First-principles data

Crystal  Symmetry  Functional  Remark  ΔHf [eV atom⁻¹]  experiment
Fe3O4  Pm  r²SCAN+U  -  -1.6  Fe3O4 (magnetite, α, Fd-3m): formation enthalpy = -1.6559 eV/atom (298 K)
NbPdSi  Pnma  PBEsol  -  -0.8  -
NiCr2GeO6  R3  r²SCAN+U  -  -2.0  -
Pd5HgSe  P4/mmm  PBEsol  -  -0.2  -
CaHfO3  Imma  r²SCANh  -  -3.6  CaHfO3 (Pnma): formation enthalpy = -425.1 kcal/mol (298 K)
ScZr  Pmma  r2SCAN  -  0.0  -
ErTmN2  R-3m  r²SCAN+rVV10  -  -2.2  -
antiperovskite Ca3NBi  -  MS2  doubtful: it includes the strain energy of another functional's geometry  -1.0  -
B2 PtAl  Pm-3m  PBE  -  -0.9  PtAl (P213): formation enthalpy = -47.95 kcal/mol (298 K)
defect chalcopyrite HgAl2Se4  I-4  r²SCAN+rVV10  -  -0.8  -
CaPtSi  P21/c  r2SCAN  -  -1.0  -
Na2AuIn  Cmcm  r2SCAN  -  -0.2  -
LaMnO3  R-3c  r2SCAN  -  -3.0  LaMnO3 (Pnma): formation enthalpy = -1425 kJ/mol, or -2.954 eV/atom (298.15 K, experimental standard enthalpy)
Mn2CoSb  F-43m  r2SCAN  -  0.0  -
Co2V2O7  C2/m  PBE  -  -1.7  -
As2Te3  P1  rev-vdW-DF2  -  0.0  As2Te3 (C2/m): formation enthalpy = -38 kJ/mol
Bi3Rh3W5O24  P1  r2SCAN  -  -1.8  -
Mg2Pt  Fddd  r2SCAN  -  -0.7  Mg2Pt (I4/mcm): formation enthalpy = -196 kJ/mol (at 298 K, by solution calorimetry)
Ru3Rh3Ge8  C2  PBEsol  -  -0.4  -
CsLi3Pt6  P-31m  PBE  -  -0.5  -
Na5Pt6Ge6  Im-3m  r2SCAN  -  -0.4  -
SnCO3  R3m  r2SCAN  -  -1.3  -
beta-Ag3VO4  -  r²SCAN+U  -  -1.2  -
La2BeO4  P21/m  r2SCAN  -  -3.4  -
CsBePO4  P63mc  r2SCAN  -  -2.6  -
AcZnPO  P4/nmm  r2SCAN  -  -2.1  -
NaCaPdH4  I4mm  r2SCAN  -  -0.4  -
Cs2Sn2O3  Pnma  HSEsol  -  -1.5  -
PtAg3  Pm-3m  r2SCAN  -  0.0  -
Na3ZnO(PO4)  Pna21  r2SCAN  -  -2.2  -
HfWO5  Pmma  r2SCAN  doubtful: it includes the strain energy of another functional's geometry  -2.9  -
ClO2F  Cm  HSE06+D3  -  -0.2  -